First-principles data

formula  space group  case  experiment  method  remark  result
Ni5Cr  P-62m, no. 189  -  -  r2SCAN meta-GGA  -  Cr-3d N(E_F) per eV per Cr atom 0.61; Ni-3d N(E_F) per eV per Ni atom 0.85
AgHS  Aem2, no. 39  (100)-plane biaxial strain: -1.5%  -  rVV10  -  wavenumber of the lowest-lying optical phonon at the Brillouin zone centre (negative if imaginary) 48.68 cm-1
MgSiO3  Pbcn  -  -  r2SCAN meta-GGA  -  net magnetization 0.0 μB/atom
Al2BeB28  P1, no. 1  -  -  r2SCAN meta-GGA  -  average atomic basin volume of beryllium from Bader analysis 2.2 Å^3; average atomic basin volume of aluminum from Bader analysis 4.1 Å^3; average atomic basin volume of boron from Bader analysis 8.3 Å^3
CaTl2F4  I4/mmm, no. 139  -  -  DFT (PBEsol)  -  average electron effective mass 0.51 m_0
8H-SiC  P63mc  at 7.5 GPa  SiC (cubic, F-43m) at ambient pressure: smallest direct gap 6.0 eV (300 K)  DD-RSH-CAM  -  calculated smallest valence-to-conduction band gap at the same k-point 4.133 eV
Cu4O9P2  Pnma, no. 62  -  -  r2SCAN meta-GGA  without LO-TO splitting  highest optical phonon frequency at Γ 1209 cm-1
GaCrB2O6  R-3, no. 148  (10-14) face, terminated by 2 O over GaCrB2O2  -  r²SCAN+U  -  local moment on the chromium atoms nearest the surface 2.39 μB
CuRhO2(11-20) covered by Ir3Si4(100)  -  -  -  r²SCAN+rVV10  -  d_min (film–substrate) 1.64 angstrom; interface dipole potential step ΔV 0.03 eV
Cd3HgZn3S7  R3m  neutral S vacancy (site 3 of 7), 42-atom cell  -  B3LYP  -  calculated largest spacing between adjacent energy levels near the Fermi level 1.822 eV; calculated energy separation between the highest filled and lowest empty states 1.822 eV
beta-gallium(II) sulfide  -  -  thermal conductivity 10 W/(m K) (single crystal, in the basal plane, 295 K, steady-state heat flow)  r²SCAN+D3(BJ)  -  wavenumber of the lowest-lying optical phonon at the Brillouin zone centre (negative if imaginary) 22.06 cm-1; Tr(κ_L)/3 at room temperature 26.62 W/m-K; κ_L perpendicular to c at room temperature 38.94 W/m-K; isotropic average of the lattice thermal conductivity tensor at room temperature in the absence of isotopic disorder 28.71 W/m-K
Pt2Co  I4/mmm, no. 139  same cell size and shape as CoCu2  -  WC  -  net magnetization 0.7 μB/atom
La2Pt3Al5  Ibam  -  -  r2SCAN meta-GGA  -  NN Pt–Al separation 2.53 angstrom; NN La–Pt separation 3.19 angstrom
Pd4SrB  Pnma, no. 62  -  -  r2SCAN meta-GGA  -  bulk modulus 116 GPa
SnGa2  Fd-3m, no. 227  -  -  r2SCAN meta-GGA  -  electronic density of states N(E_F) with SO coupling 0.44 per eV per atom
TaNdNaKO5  P4/nmm, no. 129  free carriers (electrons)  -  HSE06 hybrid DFT  -  S (300 K, doping 1e+18 cm⁻³) -486 μV/K; S (300 K, doping 1e+19 cm⁻³) -290 μV/K; S (300 K, doping 1e+20 cm⁻³) -118 μV/K; S (300 K, doping 1e+21 cm⁻³) -24 μV/K